Simulation summary

Compound  Space group  Case  Method  Remark  Linear specific heat coefficient γ [mJ/(mol K²)]  measured
LaNiGa intermetallic  P-6m2, #187  -  PBEsol+DMFT  -  6.060  -
Pt2Co3Cu3 intermetallic  R-3m, #166  superlattice with 2/2 periodicity  PBEsol+DMFT  -  101.52  -
Sc5Co4Sn intermetallic  P4/mmm, #123  (110)-oriented surface, 4.3-Å-thick slab  PBEsol+DMFT  -  35.69  -
YRh2GaSn intermetallic  P4/nmm, #129  -  PBEsol+DMFT  -  7.570  -
KNi2Se2  I4/mmm  -  PBEsol+DMFT  doubtful: differences from other cells or methods may come from unequal k-meshes, smearings or other settings  19.490  Sommerfeld coefficient = 44 mJ/(mol K²) (with a mass enhanced only at low temperatures, from 2 to 10 K, by heat capacity, on a powder)
HfNbO4  I-4m2  -  PBEsol+DMFT  -  36.684  -
SrNi2Si2 (strontium nickel silicide)  I4/mmm, #139  -  PBEsol+DMFT  -  7.720  -
Ni6SnSb (nickel tin antimonide)  R-3m, #166  superlattice with 2/2 periodicity  PBEsol+DMFT  -  12.136  -
SrRhIrGe2 (strontium rhodium iridium germanide)  I-4m2, #119  (110) in-plane biaxial strain of +1.5%  PBEsol+DMFT  -  3.075  -
MnFe2Ni intermetallic  P4/mmm, #123  -  PBEsol+DMFT  -  40.20  -
Ti4S5O  C2, #5  -  PBEsol+DMFT  -  20.26  -
Li3Ru  P63/mmc  -  PBEsol+DMFT  -  14.020  -
Fe2PdPtTe8 (iron palladium platinum telluride)  C2/m, #12  (001) in-plane biaxial strain of -1%  PBEsol+DMFT  -  42.79  -
Ni2GaAl  P63/mmc  -  PBEsol+DMFT  -  4.920  -
Ti4AuIn3  P4/mmm  -  PBEsol+DMFT  -  24.856  -
TiPSe  Immm, #71  -  PBEsol+DMFT  -  0.900  -
HfNb2C3 (hafnium niobium carbide)  P-3m1, #164  -  PBEsol+DMFT  -  4.110  -
Mo3Ir  Pm-3n  -  PBEsol+DMFT  -  12.804  -
MoAu5  P-62m  +2% biaxial strain in the (0001) plane, other dimensions held  PBEsol+DMFT  -  25.638  -
W2Ru2CoPdSi6  Fmm2, #42  -  PBEsol+DMFT  -  12.76  -
Ca3NiAl3Si2 (calcium nickel aluminum silicide)  P-62m, #189  (10-10)-oriented surface, 5.9-Å-thick slab  PBEsol+DMFT  -  23.967  -
VSCl  C2/m  -2.4% uniaxial strain along [010], other dimensions held  PBEsol+DMFT  -  10.746  -
LuCoC  P42/mmc  -  PBEsol+DMFT  -  14.343  -
Lu2Ru3Pt intermetallic  R-3m, #166  -  PBEsol+DMFT  -  10.530  -